r2SCAN+rVV10 shifted to the HSE06 gap run on Ac1 La1 S4 Tl2 (P2/m) finished: long-wavelength limit of the optical refractive index n∞ = 2.50, high-frequency dielectric constant = 6.23, index of refraction at 589 nm = 2.67, long-wavelength Δn = 0.006, refractive-index anisotropy at 589 nm = 0.006, Abbe number Vd = 12
DFT-r2SCAN run on Cr1 Rh3 S4 (P-43m) finished: unscreened free-carrier plasma energy ħω_p = 2.02 eV, lowest bulk plasmon energy = 4.64 eV, above-plasmon transparency window width = 0.00 eV, αs (opaque sample) = 51 %, luminous transmittance of a 10 nm thick film = 23 %, mean imaginary dielectric constant ε₂ due to interband transitions at wavelengths of 800 to 2500 nm = 19
r2SCAN+rVV10 run on amorphous indium-arsenic-selenium-sulfur (17 at.% In, 21 at.% As, 56 at.% Se and 6 at.% S) (remark: a learned potential made the glass) finished: harmonic phonon specific heat at 500 K = 0.301 J/(g K), harmonic phonon specific heat at 600 K = 0.303 J/(g K)
DFT-r2SCAN run on AgTiF5 (Immm) finished: first-order pressure coefficient of the electronic gap = -99.8 meV/GPa, computed derivative of the band gap with respect to ln V = 4.59 eV, computed dE_g^dir/d ln V = 4.55 eV, inverse volume compressibility = 45.9 GPa
DFT-HSE06 run on Au1 Ca2 Cu3 Ge4 (P-4m2), V_Ca[0], pure-element reservoirs, 30-atom supercell (remark: doubtful: it includes the strain energy of another functional's geometry) finished: energy of formation = 3.61 eV
DFT-r2SCAN run on MgNi5Ga4 (P4/mmm) finished: CIE L* = 72, redness (a*) = -6, b* = 2, chroma (C*ab) = 6
PET-MAD-S 1.6 (machine-learned potential) run on Ag2 Pb1 S2 (P-3m1) finished: minimum optical phonon frequency ω_min at the Γ point (imaginary modes negative) = 46.78 cm⁻¹
r2SCAN+rVV10 run on Nb2 S2 Se4 W1 (P3m1) finished: density ρ = 6.691 g/cm^3, average nearest-neighbor distance ⟨dNN⟩ = 2.526 Å, a-axis lattice constant = 3.401 Å, unit cell dimension c = 18.57 Å, ⟨dNN⟩ (W site, 6-fold coordination) = 2.497 Å
DFT-r2SCAN run on ZrRuIrSn (I-4m2) finished: free-carrier plasma frequency = 4.59 eV, rms Fermi velocity ⟨v_F²⟩^(1/2) = 7.36 ×10⁵ m/s, resistivity–mean free path product (ρλ) = 17.3 ×10⁻¹⁶ Ω m², plasma frequency along the direction where it is lowest = 1.64 eV, maximum plasma frequency = 7.61 eV, ρλ along the most favorable axis = 6.33 ×10⁻¹⁶ Ω m²
DFT-r2SCAN run on Ca1 Cu2 Y2 (P4/mbm) finished: optical absorption per unit volume of a small spherical particle in water between 400 and 700 nm = 36 μm²/μm³, optical absorption per unit volume of a small spherical particle in water between 700 and 1350 nm = 5.6 μm²/μm³
r2SCAN+rVV10 run on CH/InSe vdW heterojunction finished: interlayer binding energy = 12.1 meV/Å^2, interlayer distance d = 2.81 Å, interfacial dipole step ΔV = -0.0722 eV
DFT-r2SCAN run on BaP2O6 (P212121) finished: maximum thickness-shear electromechanical coupling coefficient k² = 0.3 %, largest thin-film piezoelectric coefficient e31,f = 0.12 C m⁻², maximum energy harvesting figure of merit = 0.2 GPa
DFT-r2SCAN run on Ca2 Ce1 O4 (Pbam) finished: nearest-neighbour bond length d(Ce–O) = 2.20 Å, nearest-neighbour bond length d(Ca–O) = 2.31 Å
DFT-HSE06 run on Bi6 Ca4 O13 (Amm2) finished: computed electronic band gap = 2.90 eV; vs measured: band gap 2.82 eV (powder, diffuse reflectance)
DFT-r2SCAN run on PdIn14Ge6S28 (P-1), (001) surface finished: surface energy σ = 0.18 J/m^2
r2SCAN+rVV10 with HSE06 band edges run on aluminum thiophosphate (P-42c), S_i finished: number of unpaired electrons in the +1 charge state = 1, number of unpaired electrons in the 0 charge state = 0.00, number of unpaired electrons in the -2 charge state = 0.00
HSE06 with spin–orbit coupling run on GeNb3S6 (P63/mcm), electrons finished: thermopower S with 1e+18 carriers/cm³ at 600 K = 21 μV K⁻¹, thermopower S with 1e+19 carriers/cm³ at 600 K = 21 μV K⁻¹, thermopower S with 1e+20 carriers/cm³ at 600 K = 22 μV K⁻¹, thermopower S with 1e+21 carriers/cm³ at 600 K = 27 μV K⁻¹
r2SCAN+D3 run on In4(P2S6)3 (P21/c) finished: a-axis lattice constant = 6.845 Å, unit cell dimension b = 10.528 Å, unit cell dimension c = 18.235 Å, unit-cell angle β = 107.37 °
SCAN+rVV10 run on ordered Ba1.5Ca0.5Ag2SeTeF2 (I4mm), biaxial ε∥ = +1.6%, (001) plane finished: V/N = 22.4 Å³ per atom
r2SCAN+rVV10 with HSE06 band edges run on Au (111) in contact with orthorhombic perovskite-structured SrHfO3 (001) finished: barrier height ΦBn = 2.82 eV
DFT-r2SCAN run on (0001)-oriented Al4 Ce1 Ge2 Pt1 surface (R-3m), Al-terminated, with Pt beneath and, on the other side, Al-terminated, with Ge beneath finished: mean surface energy γ = 1.25 J/m^2, azimuthally averaged mean surface stress (tensile > 0) = 0.1 N/m
r2SCAN+D3(BJ) run on SnInAsSe (P3m1) finished: formation energy = -0.35 eV/atom
DFT (LDA) run on Cd2 Pb1 Se1 Te2 (I4/mmm) finished: formation energy = -0.34 eV/atom
DFT-r2SCAN run on CsH3P2O7·H2O (P-1) finished: highest polar longitudinal optical phonon frequency = 3738 cm⁻¹
DFT-r2SCAN run on Ag1 N1 Pt1 Sr2 (P4/mmm) finished: ε2 at 0.5 eV excluding the intraband (Drude) term = 27, ε2 at 0.75 eV excluding the intraband (Drude) term = 19, ε2 at 1 eV excluding the intraband (Drude) term = 16, ε2 at 1.25 eV excluding the intraband (Drude) term = 9.5, ε2 at 1.5 eV excluding the intraband (Drude) term = 6.4, ε2 at 2 eV excluding the intraband (Drude) term = 6.4
r2SCAN with spin–orbit coupling run on ordered Mg0.6Hg0.4Se (I-4m2), conduction electrons finished: thermopower S with 1e+18 carriers/cm³ at 300 K = -258 μV K⁻¹, thermopower S with 1e+19 carriers/cm³ at 300 K = -99 μV K⁻¹, thermopower S with 1e+20 carriers/cm³ at 300 K = -28 μV K⁻¹
DFT-r2SCAN run on Ga1 N2 Zr4 (Cmcm) (remark: metallic, and in good metals electrons carry most of the heat) finished: electronic thermal conductivity from the Wiedemann–Franz law at 300 K = 19 W/(m K), ratio of bulk to shear moduli (K/G) = 1.76, vl = 6.64 km/s, transverse sound velocity = 3.77 km/s, average acoustic velocity = 4.20 km/s, ΘD = 499 K, theoretical minimum κL = 1.3 W/(m K)
DFT-HSE06 run on zinc hexafluorostannate (R-3) finished: HSE06 lattice thermal conductivity in the a direction at 300 K from the phonon BTE = 2.86 W/(m K), lattice contribution to the thermal conductivity along b at 300 K (Boltzmann transport, HSE06 hybrid functional) = 2.86 W/(m K), c-axis κl at T = 300 K obtained by solving the BTE at the HSE06 level = 3.77 W/(m K), Λ at κ_cum/κL = 0.5 (HSE06 phonon BTE, 300 K) = 8.9 nm, κL,avg (300 K, isotopically pure, BTE, HSE06) = 3.17 W/(m K), four-phonon scattering fraction for heat-carrying phonons at 300 K (BTE, HSE06) = 18.4 %
DFT-PBEsol run on ordered In0.75Al0.25P0.75As0.25 (Amm2), biaxial ε∥ = +1.2%, (010) plane finished: minimum optical phonon frequency ω_min at the Γ point (imaginary modes negative) = 50.66 cm⁻¹
SevenNet-0 (machine-learned potential) run on Ag1 Li2 P1 S4 (I-42m) finished: formation energy = -0.69 eV/atom
r2SCAN with spin–orbit coupling run on Cu1 O3 Y1 (Pbcm), conduction electrons (remark: The undoped crystal's own electrons and holes change the coefficient by 10 μV/K or more up to 10¹⁸ per cm³ at 900 K, and the second set's often at heavier doping and lower temperature too. Those values hang on the gap, and on giving electrons and holes the same relaxation time. r2SCAN usually makes a gap too narrow) finished: thermopower S with 1e+18 carriers/cm³ at 300 K = -757 μV K⁻¹, thermopower S with 1e+19 carriers/cm³ at 300 K = -558 μV K⁻¹, thermopower S with 1e+20 carriers/cm³ at 300 K = -361 μV K⁻¹, thermopower S with 1e+21 carriers/cm³ at 300 K = -174 μV K⁻¹
r2SCAN, harmonic run on Fe1 N1 Zr3 (Cmcm) finished: r²SCAN maximum phonon frequency ω_max = 501 cm⁻¹, r2SCAN frequency of the softest cell-doubling mode (imaginary shown as negative) = 50 cm⁻¹, high-to-low edge ratio of the lowest-lying vibrational band gap at the r2SCAN level (1 if no gap opens) = 1.49, CV per unit volume at 298 K (r²SCAN, harmonic) = 2.252 MJ/(m³·K)